Co6Al19 (space group C2/m), pH: 7 by a Pourbaix diagram (r²SCAN, with tabulated energies of ions and oxides) => driving force to decompose in water at pH 7 and 0 V 3.14 eV per atom, share of its atoms other than O and H that dissolve or leave as gas at pH 7 and 0 V 24 %